DFT results

We ran r2SCAN+SOC on CdAlGaSe3Te in P1 ((100) plane strained biaxially by -1.5%) and found that its atomic volume is 27.4 Å³/atom.
We ran r²SCAN on CaLaPt4Sn2 in P-6m2 and found that its atomic volume is 21.3 Å³/atom.
We ran r2SCAN+rVV10 on KLa2CuSe4 in Cmcm and found that its atomic volume is 28.4 Å³/atom.
When PbSnTe2 in R3m (+1.2% uniaxial strain along [1-100]) is calculated with GGA-PBEsol, the atomic volume is 33.1 Å³/atom.
When Y2TiN2 in P21/m is calculated with r²SCAN, the atomic volume is 16.2 Å³/atom.
We ran PET-OMAD-S (machine-learned potential) on SrCaF4 in P4/nmm (2 + 2 superlattice) and found that its atomic volume is 14.6 Å³/atom.
We ran PET-MAD-S 1.6 (machine-learned potential) on LuMoO4Cl in P-1 and found that its atomic volume is 16.7 Å³/atom.
When InGaTe3 in P21/c is calculated with r2SCAN+rVV10, the atomic volume is 33.6 Å³/atom.
We ran r²SCAN on Cu6TaO8 in I422 and found that its atomic volume is 12.7 Å³/atom.
When Pb2BO3Br in P321 is calculated with GGA-PBEsol, the atomic volume is 20.3 Å³/atom.
We ran r²SCAN on K3Cr11S18 in C2/m and found that its atomic volume is 18.9 Å³/atom.
When CaMg2Pd2As2 in R-3m is calculated with r²SCAN, the atomic volume is 18.8 Å³/atom.
When Ti2NiPt2CuAl2 in P-4m2 is calculated with r²SCAN, the atomic volume is 14.1 Å³/atom.
We ran GGA-PBEsol on SnB2TiS6 in R-3 ((0001) plane strained biaxially by +1%) and found that its atomic volume is 19.6 Å³/atom.
We ran MACE-MPA-0 (machine-learned potential) on ZrTaCSn in P3m1 (ordered, space group P3m1, 33% unlike pairs) and found that its atomic volume is 16.9 Å³/atom.
When defect chalcopyrite MnGa2Se4 is calculated with r²SCAN, the atomic volume is 25.2 Å³/atom. Measurements on it find a volume of 24.76 Å³/atom (diffraction).